First-principles data

When In2ScYN4 in R-3m is calculated with PBEsol, the lowest optical-branch frequency at the BZ center (negative for an imaginary mode) is 85.33 1/cm, the mean clamped-ion dielectric constant is 9.045, the direction-averaged n(0) is 3.007 and the linear birefringence (e-ray index minus o-ray index) is -0.099. We ran EAM (force field) on L10 FePt in P4/mmm and found that its lowest optical-branch frequency at the BZ center (negative for an imaginary mode) is 161.0 1/cm. When CuNa4F6 in P-1 is calculated with HSE06, the calculated direct band gap is 4.98 eV and the density ρ is 3.01 g/cm^3. We ran r2SCAN on NiCuF4 in P21/c and found that its bulk elastic modulus is 123 GPa. We ran PBE on ordered Ba0.5Sr0.5F2 in P4/nmm (2 + 2 superlattice) and found that its cell volume per atom is 18.6 Å^3/atom. When UGdO4 in I41/amd is calculated with PBE, the cell volume per atom is 13.1 Å^3/atom. When UMnF6 in P21/m is calculated with r2SCAN+U (remark: the magnetic order is undecided), the net magnetization is 0.00 μB per atom. We ran PBEsol on GaInScN3 in P3m1 (+0.75% biaxial strain in the (0001) plane) and found that its Voigt–Reuss–Hill shear modulus is 99.50 GPa, its VRH-averaged elastic modulus E is 254.9 GPa, its C11 is 357.2 GPa, its C12 is 131.7 GPa and its C13 is 96.02 GPa. When ordered Mg0.5Zn0.5Te in P-4m2 (-4.5% biaxial strain in the (001) plane, other dimensions held) is calculated with RPBE, the calculated band gap is 2.09 eV. We ran PET-MAD-S 1.6 (machine-learned potential) on alpha-scandium and found that its C44 is 34.93 GPa, its VRH Poisson's ratio is 0.208, its polycrystalline longitudinal elastic wave velocity v_l is 5.648 km s⁻¹, its shear sound speed (polycrystalline) is 3.430 km s⁻¹ and its Debye temperature Θ_D from the average sound velocity is 384.7 K. Measurements on it find a C44 of 27.7 GPa (hcp, single crystal, 298 K), a Poisson's ratio of 0.279 (hcp, α, 298 K), a longitudinal speed of sound of 5.57 km/s, a transverse speed of sound of 3.07 km/s and a Debye temperature of 346.7 K (calorimetric, high-purity, electrotransport refined, from 1-20 K data). We ran r2SCAN+U on CoCr4O10 in P42/mnm and found that its maximum on-site magnetic moment is 1.85 μB, its magnetization is 0.59 T, its absolute value of the spin polarization at E_F is 100 % and its energy of the lowest non-ferromagnetic order relative to the ferromagnetic state is 81 meV per magnetic atom. When InAl3Sb4 in R3m is calculated with PET-OMAD-S (machine-learned potential) (remark: without LO-TO splitting), the ω_max(Γ) is 323 1/cm. When B1 potassium fluoride (+1.5% biaxial strain in the (001) plane) is calculated with PBEsol, the lowest optical-branch frequency at the BZ center (negative for an imaginary mode) is 159.2 1/cm. We ran r2SCAN+rVV10 on Pb3Ni4Lu4 in Immm and found that its density ρ is 11.65 g/cm^3, its cohesive energy (E_coh) is 4.74 eV per atom and its density of states at the Fermi energy is 0.543 per eV per atom. When K2IF2 in I4/mmm is calculated with r2SCAN+rVV10, the density ρ is 3.45 g/cm^3 and the cohesive energy (E_coh) is 3.34 eV per atom. We ran r2SCAN on alpha-titanium in P63/mmc (-1.2% biaxial strain in the (0001) plane) and found that its lowest optical-branch frequency at the BZ center (negative for an imaginary mode) is 143.7 1/cm, its phonon-limited in-plane resistivity ρ_ab at room temperature is 43.99 μΩ cm, its phonon contribution to the c-axis resistivity at room temperature is 41.33 μΩ cm, its λ_e-ph is 0.510 and its electron mean free path at room temperature is 3.150 nm. When unstrained Ti (P63/mmc) is measured, the resistivity is 45.35 μΩ cm (single crystal, in the basal plane, 273 K). When unstrained Ti (hcp, P63/mmc) is measured, the electron–phonon coupling constant is 0.38. When unstrained Ti (hexagonal, P63/mmc) is measured, the resistivity is 48 μΩ cm (single crystal, along c, 298 K). We ran PBE on hexagonal niobium diboride and found that its cell volume per atom is 9.4 Å^3/atom. We ran r2SCAN, from the optical spectrum on ThInSe in P4/nmm (wavelength: 633, thickness: 10) and found that its Drude plasma frequency is 4.12 eV. When cubic barium difluoride is calculated with vdW-DF-C09, the calculated widest band gap in the vicinity of the Fermi level is 6.736 eV and the calculated energy gap between occupied and unoccupied states is 6.736 eV. In experiments on it, the band gap is 11.0 eV (cubic fluorite). When LiAsCl6 in R-3 is calculated with PBEsol (remark: without LO-TO splitting), the ω_max(Γ) is 318 1/cm. We ran r2SCAN on GaRh3Y2 in R-3m and found that its cell volume per atom is 17.7 Å^3/atom. We ran a calculation of effective masses (r2SCAN on HSE06's structure, without spin-orbit coupling) on alpha-sodium metathioantimonite and found that its mean hole effective mass m_h* is 0.45 m₀, its m*_DOS,e is 2.18 m₀, its electron effective mass in the lightest direction is 0.27 m₀, its largest principal value of the conduction-band effective mass tensor is 6.51 m₀, its interband spacing to the next-higher band at the electron band edge is 0.07 eV and its hole density-of-states effective mass is 0.47 m₀. When Pd3CaP in P4/nmm is calculated with r2SCAN, the net magnetization is 0.00 μB per atom. When AlRhCuNb in P4mm is calculated with PBEsol+SOC, the N(E) within ~0.2 eV of E_F is 0.640 states/eV per atom and the Fermi-surface average of v_F is 3.962 10⁵ m/s.